Laboratory data

formula, source, conventional cell volume [Å³]
"PrCuAs2 (ZrCuSi2 type, P4/nmm, 8 atoms per cell, 10 K, neutron powder diffraction)", experimental, 159.5
"EuO (NaCl type, Fm-3m, 8 atoms per cell, 298 K)", experimental, 136
"TlBr (cubic, Pm-3m, 2 atoms per cell, 298 K, asymmetric X-ray film method)", experimental, 63.32
"BiLa (NaCl type, Fm-3m, Z = 4)", experimental, 284.8
"Rb2CoF6 (Fm-3m, Z = 4, diffraction)", experimental, 605.5
"Li3Zr4F19 (P-1, Z = 2, 294 K, diffraction)", experimental, 686
"Ag4Bi3I13O36 (R3c, hexagonal axes, 336 atoms per cell, 293 K, diffraction)", experimental, 5609
"GaCr (R-3m, hexagonal axes, Z = 39, X-ray powder diffraction refinement)", experimental, 1075
"ThNiSn (F-43m, 12 atoms per cell, diffraction)", experimental, 279.7
"Mg5Rh2 (P63/mmc, 28 atoms per cell, diffraction)", experimental, 506.4
"ScAlCO (R-3m, hexagonal axes, 24 atoms per cell, 293 K, X-ray diffraction)", experimental, 277.2
"AgMg (β, cP2, Pm-3m, Z = 1)", experimental, 36.26